DFT results

| Crystal | Symmetry | System | Method | Average volume per atom [Å3/atom] | expt. |
|---|---|---|---|---|---|
| GaAl2N3 | Imm2 | - | PET-MAD-S 1.6 (machine-learned potential) | 10.8 | - |
| Sc2CoNiZn2 | Pmna | - | DFT (r2SCAN) | 14.8 | - |
| BaCo4Sn6 | I-42m | - | DFT (r2SCAN) | 19.9 | - |
| La5Pd2As | I4/mcm | - | DFT (r2SCAN) | 28.1 | - |
| RbAu2Tl2 | C2/m | - | DFT (r2SCAN) | 29.8 | - |
| Mg30CdZnO32 | P4/mmm | - | r2SCANh | 9.4 | - |
| Cu2GeS3 | Imm2 | at 5 GPa | DFT (PBEsol) | 17.2 | - |
| C18H18ClNO | P-1 | - | r2SCAN+rVV10 | 9.3 | - |
| monoclinic Ga2S3 | Cc | ε_biax = +1.2% in the (001) plane | DFT (PBEsol) | 21.8 | unstrained Ga2S3 (Cc): volume 21.34 Å³/atom (294 K, diffraction) |
| K2Ni3Se4 | Fmmm | - | DFT (r2SCAN) | 23.4 | - |
| L12 Ni3Al | - | - | EAM (force field) | 12.1 | - |
| orthorhombic SrMoO3 | - | ε_biax = +1.6% in the (001) plane | HSE03 | 12.6 | - |
| CuFeO2 | C2/m | - | DFT (PBEsol) | 10.9 | CuFeO2 (R-3m): volume 11.41 Å³/atom (diffraction) |
| CoFeRh4S8 | F-43m | - | DFT (r2SCAN) | 17.1 | - |
| B6PBi3Sb2 | P3m1 | uniaxial strain ∥ [1-100]: +1.6% | hybrid DFT (HSE06) | 18.1 | - |
| Li4AgGaAl2 | P-4m2 | - | DFT (r2SCAN) | 15.2 | - |